Calculated properties

When body-centered tetragonal indium (+1% biaxial strain in the (001) plane) is calculated with DFT-r2SCAN, the theoretical band gap Eg is 0.0 eV. In the lab, unstrained In (I4/mmm) shows a band gap of 0 eV (a metal, no gap). We ran DFT (LDA) on Al2PAs (P-4m2) (+3% biaxial strain in the (001) plane) and found that its theoretical band gap Eg is 1.1 eV. We ran DFT-r2SCAN on tetragonal cesium superoxide (#139) (+2% biaxial strain in the (110) plane) and found that its theoretical band gap Eg is 0.0 eV. We ran r²SCAN+rVV10 on Cs3TaSe4 (#62) and found that its theoretical band gap Eg is 2.8 eV. We ran DFT-HSE06 on SrSn2Se4 (Ama2) and found that its theoretical band gap Eg is 2.0 eV. When lithium cyanamide (#139) (+2% uniaxial strain along [001]) is calculated with DFT-PBEsol, the theoretical band gap Eg is 3.7 eV. When indium arsenide is calculated with DFT-PBEsol, the theoretical band gap Eg is 0.0 eV. In the lab, it shows a band gap of 0.36 eV (sphalerite, at Γ). We ran HSE06 with spin-orbit coupling on α-strontium disilicide and found that its theoretical band gap Eg is 0.0 eV. In the lab, it shows a band gap of 0.04 eV (infrared optical conductivity). We ran DFT-HSE06 on Rb5S2Cl (#19) and found that its theoretical band gap Eg is 3.0 eV. When BaAgSeF (#129) is calculated with DFT-HSE06, the theoretical band gap Eg is 2.2 eV. We ran HSEsol on ScGaAlN3 (I4mm) and found that its theoretical band gap Eg is 1.9 eV. When KO3Br (#160) is calculated with HSE06@PBE, the theoretical band gap Eg is 5.0 eV.